Calculated properties

Within a switching path (energies and Berry phases in r²SCAN+rVV10), delta-aluminium oxyhydroxide [Pmn2_1, #31] is found to have a theoretical polarization switching field of 10.4 MV/cm.
Within r2SCAN, monoclinic LaIrC2 [Cc, #9] is found to have a formation energy from the elements of -0.4 eV per atom.
cubic MgNiH3 [Pm-3m, #221] was studied in PBEsol, where its intrinsic (phonon-limited) resistivity along the easy transport direction at 300 K equals 9.73 μΩ-cm, its electrical resistivity anisotropy ratio (max/min) equals 1.00, its ρ(300 K) for 8 nm × 8 nm wire equals 14.9 μΩ-cm and its ρph(300 K) × density equals 38.2 μΩ cm g/cm³.
tetragonal magnesium telluride [P4_2/mnm, #136] was studied in PBE, where its average volume per atom equals 36 A^3/atom. Experimentally, MgTe (P63mc) has a volume of 33.00 Å³/atom (diffraction).
hexagonal ThBeB [P-6m2, #187] was studied in linear response in PBEsol, where its λe-ph equals 0.78.
Ba2HgSn [Fm-3m] was studied in r2SCAN, where its density ρ equals 6.55 g/cc, its E_hull (compound itself excluded from the hull) equals -32 meV atom⁻¹ and its cohesive energy Ec equals 2.70 eV per atom.
Within r2SCAN, cubic Al7Si [Fm-3m, #225] is found to have a total magnetic moment per atom of 0.0 μB per atom.
cubic palladium silicide [Fm-3m, #225] was studied in r2SCAN, where its average volume per atom equals 15 A^3/atom. In the lab, Pd2Si (P-62m) shows a volume of 13.94 Å³/atom (diffraction).
Within PBE, TiHfCN [P4/mmm] (+2% biaxial strain in the (001) plane, other dimensions held) is found to have a wavenumber of the lowest-lying optical phonon at the Brillouin zone centre (negative if imaginary) of 208.1 cm⁻¹.
VTaNbC3 [I4mm] was studied in PBEsol, where its wavenumber of the lowest-lying optical phonon at the Brillouin zone centre (negative if imaginary) equals 156.7 cm⁻¹.
CaMoO4 [I41/amd] was studied in r2SCAN, where its average electron effective mass equals 1.20 m₀.
Within rev-vdW-DF2, a sheet of SnGeSe2 [P21/m] (1 layer) (remark: doubtful) is found to have a cleavage energy of 0.5 J m-2.
Within r²SCAN+rVV10, orthorhombic actinium tribromide [Cmcm, #63] is found to have a density ρ of 6.09 g/cc and a cohesive energy Ec of 4.44 eV per atom. Experiment gives AcBr3 (P63/m) a density of 5.85 g/cm³ (printed as specific gravity).
Within PBEsol, rock-salt CsF [Fm-3m] is found to have a cell parameter a of 5.944 Å, a density ρ of 4.804 g/cc and a mean nearest-neighbour (NN) spacing of 2.972 Å. Experiment gives it a = 6.01 Å (cF8) and a density of 4.6 g/cm³.
Within r²SCAN+rVV10, RbH [Pm-3m] is found to have a DOS effective mass of electrons mde of 0.88 m₀, a m*e along the lightest axis of 0.41 m₀, an effective electron mass mn* in the direction of largest mass of 0.41 m₀, an energy of the next band above the CBM at the same k-point, relative to the CBM of 2.93 eV, a hole density-of-states effective mass of 0.53 m₀ and a hole effective mass in the lightest direction of 0.55 m₀.
trigonal Lu3Pu2B4 [P-3m1, #164] was studied in PBE, where its average volume per atom equals 16 A^3/atom.
Hf2WRe3 [P63/mmc] was studied in PBE, where its formation energy from the elements equals -0.3 eV per atom.
Within PBEsol, rutile ruthenium(IV) oxide (+0.5% uniaxial strain parallel to [001]) is found to have an average volume per atom of 10 A^3/atom. Measurements on unstrained RuO2 (P42/mnm) find a volume of 10.45 Å³/atom (diffraction).
Within r2SCAN, rhombohedral Li2PtP [R-3m, #166] is found to have an average volume per atom of 15 A^3/atom.
orthorhombic Ba13Pd2Bi2 [Immm, #71] was studied in PBE, where its average volume per atom equals 48 A^3/atom.
Within r2SCAN, rhombohedral Ra2PdZrO6 [R3m, #160] is found to have an electronic part of the relative permittivity (εel) of 5.09, a frequency of the lowest-lying optical mode of 60 cm⁻¹, a frequency of the highest optical mode at the Γ point (LO–TO splitting included) of 791 cm⁻¹, a refractive index for light polarised along the slowest principal axis of 2.39 and a largest principal value of Z*(Zr) of 7.62 e.
orthorhombic LuVO3 [Pnma, #62] was studied in HSE06, where its density ρ equals 8.32 g/cc.
Within r2SCAN, rhombohedral ThVN3 [R3c, #161] is found to have a density ρ of 9.07 g/cc and a cohesive energy Ec of 6.48 eV per atom.
Within r²SCAN+rVV10, hexagonal lanthanum diiodide [P6_3/mmc, #194] is found to have a total magnetic moment per atom of 0.0 μB per atom.
Within MACE-MPA-0 (machine-learned potential), orthorhombic Sr2InMnO5F [Pmmm, #47] (remark: not the ground state) is found to have a Hill shear modulus of 64.88 GPa, an E_VRH of 162.3 GPa, a νH of 0.251, a polycrystalline longitudinal sound velocity of 5.986 km s⁻¹, an aggregate shear-wave velocity VS of 3.451 km s⁻¹ and a ΘD (elastic) of 478.7 K.
Within PBEsol, half-Heusler ScNiSb is found to have a wavenumber of the lowest-lying optical phonon at the Brillouin zone centre (negative if imaginary) of 204.6 cm⁻¹, a lattice thermal conductivity at 300 K, averaged over x, y and z of 15.28 W m-1 K-1 and a mean κ_lat of the monoisotopic crystal at T = 300 K of 15.76 W m-1 K-1. In the lab, it shows a thermal conductivity of 8.1 W/(m K) (295 K, measured total).
Within PBEsol, wurtzite cadmium selenide [P6_3mc, #186] (P = 4 GPa) is found to have a wavenumber of the lowest-lying optical phonon at the Brillouin zone centre (negative if imaginary) of 22.67 cm⁻¹.
Within PBEsol, orthorhombic Er2TiRe2Si3 [Cmcm, #63] is found to have a density ρ of 10.62 g/cc and a DOS(EF) of 0.45 per eV per atom.
2H-silicon (-1.5% isotropic strain within the (10-10) plane) was studied in modified Tersoff (force field), where its strain energy per atom equals 6.466 meV atom⁻¹ and its mean in-plane stress (negative in compression) equals -3.517 GPa.
Within r²SCAN+U, Li2CoAlO4 [P4122] is found to have a density ρ of 4.30 g/cc and an E_hull (compound itself excluded from the hull) of 5 meV atom⁻¹.
zinc telluride was studied in LAK, where its average electron effective mass equals 0.11 m₀. Experiment gives it an electron mass of 0.12 m_e (weighted average over directions).
CsOs3O9 [P6/mmm] was studied in r²SCAN, from the Fermi surface, where its ⟨ωp⟩ equals 4.90 eV.